DFT results

GdInO3 (gadolinium indate) (space group P63cm), (21-30) face, half a layer of O termination above 0.5 In (out of GdInO), half a layer of O, GdIn0.5O2 (out of GdInO3) and GdInO3, from the bulk band edges by r²SCAN -> surface IP 5.8 eV
Ti2VO4 (space group C2/c) by r²SCANh -> largest local moment 2.10 Bohr magnetons, μ_0M_s 0.00 T
Sr2CaTi3O9 (space group P1) by r²SCAN -> V/N 12 Å³ per atom
LiLaZn2Ge2 (space group P-3m1) by r²SCAN -> ratio of absorption cross-section to particle volume for a small sphere suspended in water at wavelengths of 400 to 700 nm 11 μm²/μm³, ratio of absorption cross-section to particle volume for a small sphere suspended in water at wavelengths of 700 to 1350 nm 4.0 μm²/μm³
BaPt(SO4)2 (space group C2/m) by r²SCAN -> bulk modulus B0 32 GPa
a-Te78As22 by r²SCAN+rVV10 (remark: a learned potential made the glass; this method failed its lab check; its conductivities tend to be low) -> κ at 300 K in the Allen-Feldman model 0.130 W/mK, thermal diffusivity (300 K) 0.112 mm²/s
Sr2Pt (space group Pnnm) by r²SCAN -> modulus of elasticity in shear 14.7 GPa, Young's modulus 37.5 GPa, Poisson ratio 0.28, D_calc 5.44 g/cc, bulk modulus of elasticity 27.9 GPa, universal elastic anisotropy index 0.37
Cs2LiHg3F12 (space group R-3) by r²SCAN -> electron DOS mass mde 23 m0, effective density of states for electrons at T = 300 K 2.8e+21 per cm³, CB1–CB2 separation within the CBM spin channel 0.00 eV, effective mass of a hole (m*h) 38 m0, m*_DOS,h 23 m0, effective density of states at the valence band edge at 300 K 2.7e+21 per cm³
stannite CuZn2InS4 by PBEsol -> lowest optical-branch frequency at the BZ center (negative for an imaginary mode) 81.21 1/cm
LiAuThTe3 (space group Cmcm) by r²SCAN+rVV10 shifted to the HSE06 gap -> calculated energy difference ΔE (absorption onset minus band gap) 0.45 eV, direct absorption edge (α = 10 μm⁻¹) 2.15 eV, direct-transition absorption coefficient α(589 nm) 6.0 per μm, maximum theoretical PV efficiency for a 0.5-micrometer-thick absorber (direct absorption only) 22.8 %
LaScSi (space group I4/mmm) by Meep, on r²SCAN -> WGP extinction ratio at 365 nm 24.0 dB, wire-grid transmission for the passed polarisation at 365 nm 65 %
PdSO3 (palladium(II) sulfite) (space group P21/m) by r²SCAN with spin–orbit coupling (remark: The undoped crystal's own electrons and holes change the coefficient by 10 μV/K or more up to 10¹⁹ per cm³ at 900 K, and the second set's often at heavier doping and lower temperature too. Those values hang on the gap, and on giving electrons and holes the same relaxation time. r2SCAN usually makes a gap too narrow. HSE06 gives these bands a gap of 2.38 eV) -> σ/τ at zero doping and T = 600 K 0.00051 ×10¹⁸ per Ω m s, σ/τ at zero doping and T = 900 K 0.029 ×10¹⁸ per Ω m s
BaMn(SeO4)2 (space group R-3) by r²SCAN with spin–orbit coupling -> magnetocrystalline anisotropy coefficient -0.087 MJ/m³, magnetocrystalline anisotropy energy -0.092 meV per magnetic atom, spin magnetization μ₀M 0.34 T
NaScAs2O7 (space group C2) by r²SCAN -> number of electrons in occupied 2p states per O atom 5.0, band center ε_2p − E_VBM of occupied O states -2.04 eV
Ti2VNi (space group P4/mmm) by r²SCAN -> maximum spin moment within an atomic sphere 1.54 Bohr magnetons
monoclinic zirconium oxide, pair made of Nb on the Zr site and a Zr-site vacancy (Nb_Zr–V_Zr) by HSE06 -> M_tot (q = -3) 0 Bohr magnetons, M_tot (q = -4) 1 Bohr magnetons
C15 LaRh2 (space group Fd-3m) by r²SCAN -> total magnetic moment per atom 0.0 μB per atom
CoNi8 (space group P-3m1) by r²SCAN -> heat of formation 0.0 eV per atom
Sr4Pd5Zn3 (space group P-6m2) by r²SCAN -> V/N 24 Å³ per atom
Nb6MnAs2 (space group P-62m) by r²SCAN -> volume dependence of the magnetic moment, ∂ln m/∂ln V 12.3, bulk modulus of elasticity 180 GPa
GeTaF7 (space group P21/m) by r²SCAN with spin–orbit coupling -> VB spin splitting 0.00 meV, valence-band spin-splitting strength αv 0.00 eV Å, spin splitting of the conduction band 0.00 meV, spin-splitting parameter α of the conduction band 0.00 eV Å
Sr3Nb2TiO9 (space group P-3m1) by r²SCAN -> V/N 13 Å³ per atom
CsSCN (caesium thiocyanate) (space group Pnma) by B3LYP (remark: it relaxed far from the starting structure) -> a-axis lattice constant 8.441 Å, unit-cell parameter b 7.331 Å, unit cell dimension c 8.798 Å [measured: a = 7.978, b = 6.332, c = 8.332 Å (diffraction, on the paper's own axes)]
Pb2ScBiO6 (space group R-3) by PBEsol -> V/N 14 Å³ per atom
Ni3MoTe4 (space group P-43m) by r²SCAN -> heat of formation -0.2 eV per atom
Ba2CuIrO6 (space group I4/mmm) by r²SCAN+U -> convex hull distance ΔE_hull 10 meV per atom, D_calc 7.82 g/cc, formation energy per atom including spin-orbit coupling -1.889 eV per atom
Chevrel-phase Mo3Te4(01-12) on top of zinc-blende BN(110) by r²SCAN+rVV10 (remark: this method failed a lab check: work of separation) -> separation work 0.236 J/m2
rock-salt PrN (space group Fm-3m) by r²SCAN (remark: 4f levels left out) -> convex hull distance ΔE_hull 0.0 meV per atom, D_calc 7.25 g/cc [measured: density = 7.49 g/cm³ (X-ray density)]
YCuF6 (space group R-3m) by HSE06+BSE -> binding energy Eb of the lowest-energy direct exciton 2.541 eV, excitation energy of the lowest-lying bright excitonic state 2.561 eV
GaAl7O12 (space group R-3), F on the O site (F_O), at (0.0, 0.16, 0.25), Wyckoff 18f, defect E_form minimized over allowed chemical potentials by r²SCAN with HSE06 band edges (remark: further charges may be stable) -> formation energy at the VBM for charge state +1 -2.91 eV, formation energy at the VBM for charge state -1 10.54 eV
cubic TaN(100) on top of oP10-CrB4(100) by r²SCAN+rVV10 -> separation work 4.72 J/m2, shortest interfacial contact distance 2.23 Å, work function difference (TaN minus CrB4) -1.46 eV
Ba2P3 (space group P21/c) by r²SCAN+rVV10 -> calculated band-gap energy 1.1 eV